Simulation summary

Al(OH)3 (R3c) (temperature: 300) was studied in PET-OMAD, anharmonic (SCPH), at 300 K (on a structure that the potential relaxed and DFT didn't), where its MLIP-based SCPH volume V at T = 300 K equals 6.85 A^3/atom and its lattice vibrational entropy at T = 300 K (SCPH, ML force field) equals 63.0 J/(mol K). When Al(OH)3 (gibbsite, P21/c) is measured, the standard entropy is 68.5 J/(mol K) (298 K). When Al(OH)3 (P21/c) is measured, the volume is 7.54 Å³/atom (diffraction).
Within PET-OMAD, anharmonic (SCPH), at 300 K, on a structure that the potential relaxed and DFT didn't, half-Heusler ZrPdSn (temperature: 300) is found to have a MLIP-based SCPH volume V at T = 300 K of 21.08 A^3/atom and a lattice vibrational entropy at T = 300 K (SCPH, ML force field) of 105.6 J/(mol K). In the lab, it shows a volume of 21.05 Å³/atom (diffraction).